{"formula": "Mg4ZnO5", "sg": "R-3m", "case": "+1.6% biaxial strain in the (0001) plane", "xc": "PET-OMAD-S (machine-learned potential)", "volume [Å³/atom]": 9.7}
{"formula": "Tl2Ag2HfSe4", "sg": "C2/m", "xc": "r2SCAN+rVV10", "volume [Å³/atom]": 24.7}
{"formula": "SnRuMg₂", "sg": "Fm3̄m", "xc": "DFT-r2SCAN", "volume [Å³/atom]": 17.9}
{"formula": "ordered In₀.₈₇₅Ga₀.₁₂₅Sb", "sg": "F4̄3m", "xc": "r2SCAN+rVV10", "volume [Å³/atom]": 33.9}
{"formula": "Mo₃Ta₂Nb", "sg": "Amm2", "xc": "DFT-PBEsol", "volume [Å³/atom]": 16.3}
{"formula": "Zn₂SnCdTe₄", "sg": "C2/m", "xc": "DFT-PBEsol", "volume [Å³/atom]": 25.5}
{"formula": "Hg₃STe₂", "sg": "Imm2", "xc": "Stillinger-Weber (force field)", "volume [Å³/atom]": 30.5}
{"formula": "AlMn₂Nd₂GeSi₂", "sg": "Amm2", "xc": "DFT-r2SCAN", "volume [Å³/atom]": 19.5}
{"formula": "Mg2SeTe", "sg": "P4/mmm", "xc": "DFT-r2SCAN", "volume [Å³/atom]": 23.5}
{"formula": "ordered Ba₀.₂₅Ca₀.₇₅GeO₃", "sg": "Pm", "case": "-1.2% biaxial strain in the (100) plane", "xc": "DFT-PBEsol", "volume [Å³/atom]": 10.7}
{"formula": "ordered NaBr₀.₅Cl₀.₅", "sg": "P4/mmm", "xc": "rev-vdW-DF2", "volume [Å³/atom]": 24.1}
{"formula": "La₅Si₂BO₁₃", "sg": "Pm", "xc": "DFT-r2SCAN", "volume [Å³/atom]": 13.6}
{"formula": "InK₂CsBr₆", "sg": "R3", "xc": "r2SCAN+rVV10", "volume [Å³/atom]": 38.8}
{"formula": "Pd₄La₂GeAs₃", "sg": "P4̄m2", "xc": "DFT-r2SCAN", "volume [Å³/atom]": 19.6}
{"formula": "Al₂PtLi₂", "sg": "R3̄m", "xc": "DFT-PBEsol", "volume [Å³/atom]": 14.2}
{"formula": "Te", "sg": "Pm-3m", "experimental value": "Te (P3121): volume 34.00 Å³/atom (diffraction)", "xc": "PET-OMAD-S (machine-learned potential)", "volume [Å³/atom]": 31.1}
{"formula": "cesium tetramolybdate", "sg": "P1̄", "xc": "DFT-r2SCAN", "volume [Å³/atom]": 17.2}
{"formula": "Al₂MgGeO₆", "sg": "R3̄", "xc": "DFT (LDA)", "volume [Å³/atom]": 9.9}
{"formula": "NbHf₃CN₃", "sg": "P3m1", "xc": "DFT-PBEsol", "volume [Å³/atom]": 11.4}
{"formula": "TaFeCoSn", "sg": "F-43m", "xc": "DFT-r2SCAN", "volume [Å³/atom]": 14.4}
{"formula": "PaCeCa₂P₄", "sg": "P2/m", "xc": "DFT-r2SCAN", "volume [Å³/atom]": 24.7}
{"formula": "Cu4Au5Ga", "sg": "P4/mmm", "xc": "DFT-r2SCAN", "volume [Å³/atom]": 14.9}
{"formula": "Ir₂ScAgO₆", "sg": "P1̄", "xc": "DFT-r2SCAN", "volume [Å³/atom]": 11.8}
{"formula": "Li2V2Se3S", "sg": "P3m1", "xc": "DFT-r2SCAN", "volume [Å³/atom]": 17.1}